At the r2SCAN level, MgHg5SSe5 (Cm) shows a volume of 26.8 Å³ per atom. At the EAM (force field) level, NiCu₄ (I4/mmm) shows a volume of 11.7 Å³ per atom. At the r2SCAN+D3(BJ)-ATM+SOC level, B1 HfN (ε_biax = +1% in the (111) plane) shows a volume of 11.6 Å³ per atom. Experiment gives unstrained HfN (Fm-3m) a volume of 11.53 Å³/atom (diffraction). At the r2SCAN+rVV10 level, H₂Si₃CO₅ (Cm) shows a volume of 15.1 Å³ per atom. According to r2SCAN+rVV10, HfS3 (P21/m) has a volume of 20.3 Å³ per atom. At the MACE-MPA-0 (machine-learned potential) level, CrTi₃C₂N₂ (P6̄m2) shows a volume of 9.9 Å³ per atom. According to PET-MAD-S 1.6+D3(BJ) (machine-learned potential), ordered In₀.₂Al₀.₈Sb₀.₈P₀.₂ (Cm) has a volume of 27.9 Å³ per atom. At the r2SCAN+U level, Na3WF7 (Cm) shows a volume of 13.4 Å³ per atom. According to r2SCAN, Sr2Mg2Ga15 (R-3m) has a volume of 19.7 Å³ per atom. At the r2SCAN+rVV10 level, RbAgSe (P6̄m2) shows a volume of 29.0 Å³ per atom. According to r2SCAN+rVV10, C₁₀H₁₆I₂N₂O₂ (P2₁/c) has a volume of 10.6 Å³ per atom. According to r2SCAN, Sr₂Ca₂Ni₃C₅ (C2/m) has a volume of 16.7 Å³ per atom. At the r2SCAN level, NaIn₂SbO₆ (R3) shows a volume of 12.6 Å³ per atom. According to HSEsol, Ti8CO (Fm-3m) has a volume of 14.1 Å³ per atom. According to r2SCAN, Zn2Sn2AsP2Sb (P1) has a volume of 25.3 Å³ per atom. According to r2SCAN, Zr₂Ni₃Si₅ (Ibam) has a volume of 13.8 Å³ per atom. At the r2SCAN level, Y₅ZrN₆ (C2/m) shows a volume of 14.1 Å³ per atom. At the HSEsol level, Sc₂Rh₄ZnSn (R3̄m) shows a volume of 15.1 Å³ per atom. At the r2SCAN level, ordered FeGa₁.₅Al₂.₅ (P2₁) shows a volume of 16.0 Å³ per atom. At the GAM level, YAg₂Al₂ (I4/mmm) (remark: doubtful: it relaxed to a cell whose proportions differ from the given one's by over 8%) shows a volume of 20.3 Å³ per atom. According to r2SCAN, AlB2-type VB₂ has a volume of 7.8 Å³ per atom. In experiments on it, the volume is 7.82 Å³/atom (diffraction). At the PET-OMAD-S (machine-learned potential) level, Sr2AsBr (R-3m) (+2.4% biaxial strain in the (0001) plane) shows a volume of 32.8 Å³ per atom. At the r2SCAN level, Li₂TcF₆ (P3̄m1) shows a volume of 15.5 Å³ per atom. At the r2SCAN level, Zr₂Ge₂SbTe (Pmma) shows a volume of 21.5 Å³ per atom.